crystal; symmetry; case; experiment; functional; remark; result
Al2PBi; #166; -; -; WC; -; density of states within about 0.4 eV of the Fermi level 0.391 states/eV per atom
AgTaS3; #63; vacancy on the Ag sublattice, in the growth that favours it most; -; r²SCAN with HSE06 band edges; -; "formation energy with Fermi level at valence band top (charge 0) 0.41 eV; formation energy with Fermi level at valence band top (charge -1) 0.43 eV"
Ta3Mo2WB6; C2; -; -; r²SCAN; without LO-TO splitting; top optical phonon 689 cm-1
C12H11N3O4; #4; -; -; r²SCAN+rVV10; -; "energy above hull 291 meV/atom; cohesive energy 5.02 eV/atom; density 1.55 g/cm³"
Ia-3 Dy2O3(110) on Pm-3m LaAlO3(110); -; -; -; r²SCAN+rVV10; -; "work of separation 1.68 J/m²; shortest distance across 2.19 Å; interface dipole -1.10 eV"
chlorargyrite (AgCl); -; -; volume = 21.33 Å³/atom (diffraction); vdW-DF3-opt2; -; volume 21.0 Å³/atom
CoTiO3; #148; at 600 K; -; r²SCAN+U; -; "lattice thermal conductivity 4.9 W/(m K); isotopically pure lattice thermal conductivity 4.9 W/(m K); lattice thermal conductivity in 100 nm grains 3.8 W/(m K); lattice thermal diffusivity 1.3 mm²/s; isochoric heat capacity 3.71 MJ/(m³ K); heat capacity weighted anharmonic linewidth percent of frequency 5.1"
Rb2MnZr3O8; R3m; -; -; HSE; -; calculated least direct gap 4.14 eV